Computed values

EAM (force field) gives Zr2Co2Ag [Immm] (+0.75% equibiaxial strain in (001)) (remark: doubtful: it relaxed to a cell whose proportions differ from the given one's by over 8%) an atomic volume of 16.9 Å^3/atom. rev-vdW-DF2 predicts that CdHgS2 [R3m] has an atomic volume of 26.0 Å^3/atom. r2SCAN gives Y6Cu16Zn7 [Fm-3m] an atomic volume of 15.7 Å^3/atom. MACE-MPA-0 (machine-learned potential) gives AgSbSe2S [Cmc21] an atomic volume of 24.8 Å^3/atom. r2SCAN+rVV10 predicts that C8H14CdO12 [P-1] has an atomic volume of 9.0 Å^3/atom. HSE06 predicts that HfZrSc2Ga4Sb4 [I4mm] has an atomic volume of 21.8 Å^3/atom. revPBE+D3 gives BaY2ZnO5 [Pnma] an atomic volume of 13.8 Å^3/atom. Measurements on it find a volume of 13.81 Å³/atom (diffraction). r2SCAN+rVV10 predicts that Cs2CdZn5O7 [Pmn21] has an atomic volume of 14.5 Å^3/atom. r2SCAN gives SrMg2Ag2In [P-3m1] an atomic volume of 24.2 Å^3/atom. r2SCAN predicts that Sr5Al6 [C2/m] has an atomic volume of 32.5 Å^3/atom. r2SCAN+rVV10 gives Zn3O(Se2)(TeO3) [P213] an atomic volume of 19.6 Å^3/atom. r2SCAN gives perovskite KMgF3 [Pm-3m] an atomic volume of 12.6 Å^3/atom. As measured, it has a volume of 12.70 Å³/atom (diffraction). r2SCAN gives SrNdAlGeO6 [C2/c] an atomic volume of 10.8 Å^3/atom. r2SCAN predicts that K2Cr2VS6 [C2/m] has an atomic volume of 21.6 Å^3/atom. HSEsol predicts that AuGaS2 [Ibam] has an atomic volume of 21.9 Å^3/atom. HSE06 predicts that ordered Cd0.75Hg0.25Se [Cm] has an atomic volume of 29.1 Å^3/atom. SevenNet-0 (machine-learned potential) gives Mn3CdGe2 [P6/mmm] an atomic volume of 16.5 Å^3/atom. HSE06 gives Sr6BiAl(BO3)6 [R-3] an atomic volume of 12.4 Å^3/atom. r2SCAN gives Ti4MoCu3 [P4/mmm] an atomic volume of 14.8 Å^3/atom. r2SCAN predicts that Ta5Ge [P21/m] has an atomic volume of 17.5 Å^3/atom. r2SCAN gives NiAs-type BeTe [P63/mmc] an atomic volume of 19.4 Å^3/atom. r2SCAN+U predicts that MnPd3O6 [Cmmm] has an atomic volume of 11.2 Å^3/atom. rev-vdW-DF2 gives In7GaSe4S4 [P3m1] an atomic volume of 27.7 Å^3/atom. r2SCAN+rVV10 gives delafossite LuAgO2 [R-3m] an atomic volume of 15.4 Å^3/atom. LDA predicts that C40 VSi2 [P6222] (-1% biaxial strain in the (11-20) plane) has an atomic volume of 12.1 Å^3/atom. As measured, unstrained VSi2 (P6422) has a volume of 12.82 Å³/atom (diffraction). r2SCAN gives Nb3MoB8 [P6/mmm] an atomic volume of 9.1 Å^3/atom. HISS gives NbP2 [C2/m] an atomic volume of 15.6 Å^3/atom. PBEsol predicts that TiWPtAl3 [Amm2] (uniaxially strained by -2% along [010]) has an atomic volume of 14.8 Å^3/atom. PBEsol predicts that ZrFe4Al8 [I4/mmm] (5 GPa) has an atomic volume of 13.3 Å^3/atom. r2SCAN gives inverse Heusler Fe2NiAl an atomic volume of 11.6 Å^3/atom. r2SCAN gives BaMg3GeN4 [Cm] an atomic volume of 13.7 Å^3/atom. SevenNet-l3i5 (machine-learned potential) gives Ni5FeCo4 [P4/mmm] an atomic volume of 11.0 Å^3/atom.